First-principles data

MgRhF6 (#149) / r²SCAN / K_0 71 GPa
SrCaZn2O4 (#31) / MACE-MPA-0 (machine-learned potential) / K_0 79 GPa
LiVSiO4 (#63) / r²SCAN / K_0 158 GPa
Cr2N (#58) / r²SCAN / K_0 134 GPa [lab value: Cr2N (P-31m): bulk modulus 275 GPa (powder, synchrotron X-ray diffraction in a diamond anvil cell)]
CdSnAsP (#160) / r2SCAN+rVV10 / K_0 58 GPa
TaBeB (#109) / r²SCAN / K_0 255 GPa
Ti7FeC6N2 (#225) / r²SCAN / K_0 272 GPa
Sr4ZnCdAs4 (#8) / GGA-PBEsol / K_0 45 GPa